Simulation summary

Compound  Symmetry  Case  experimental value  Theory  Remark  Result
Sm3OsO7  Cmcm, orthorhombic  -  -  r2SCAN  -  energy offset ΔE to the next same-spin valence band 0.00 eV
Ho3Pt  Pnma  -  -  r2SCAN  -  crystallographic density D_x 10.69 g/cm³; total density of states (TDOS) at E_F 0.90 per eV per atom
ordered In0.75Al0.25As  Pm, monoclinic  -  -  HSE06  -  theoretical E_g^dir 0.947 eV
LiCu2PS4  I-42m, tetragonal  -  -  r2SCAN  -  magnetization M 0.0 μB/atom
tetragonal GeO2  -  silicon-vacancy pair (Si_{Ge}–V_{Ge})  -  HSE06  Si_Ge–v_Ge can rearrange into a lower defect  metastable trap level E_t − E_v (1−/2−) 1.51 eV; metastable trap depth E_c − E_t (1−/2−) 2.23 eV
Co3MnSe4  P-43m, cubic  evaluated at temperature T = 300 K  -  r2SCAN  -  50% thermal conductivity accumulation frequency 38 cm^-1; 90% thermal conductivity accumulation frequency 107 cm^-1
RbAgZrSeS2  P2_1/m, monoclinic  evaluated at temperature T = 300 K  -  r²SCAN+rVV10  -  κ_lat 1.3 W/m-K; isotope-pure lattice thermal conductivity (LTC) 1.3 W/m-K; phonon thermal conductivity κ_ph in grains of size 100 nm 0.95 W/m-K; lattice thermal diffusivity 0.83 mm²/s; volumetric heat capacity at constant volume 1.57 MJ/(m³ K); anharmonic phonon line width in % of frequency (heat-capacity-weighted average) 4.0
ZrTe5  Cmcm, orthorhombic  evaluated at temperature T = 300 K  thermal conductivity 2.2 W/(m K) (polycrystal, 295 K, PPMS)  r²SCAN+rVV10  -  κ_L along a 3.8 W/m-K; κ_ph ∥ b 0.70 W/m-K; lattice part of the thermal conductivity along c 1.9 W/m-K